DFT results

1. Ba2Cu2ThO6 [No. 139]: DFT (r2SCAN) volume 14.6 Å³ per atom
2. Fe2BeSi [No. 225]: DFT-PBE largest atomic moment 0.59 μB, magnetisation 0.34 T, size of the spin polarisation at Fermi level 59 %, lead of parallel spins over the best other order 15 meV per magnetic atom
3. LiNiIrH7 [R3m]: DFT-PBEsol density 6.20 g/cm³, states at Fermi level 0.15 per eV per atom
4. BiInSe3 [No. 11]: HSE06+D3 calculated band gap 0.80 eV; vs experiment: BiInSe3 (alloy, R-3m): band gap = 0.85 eV (film, optical)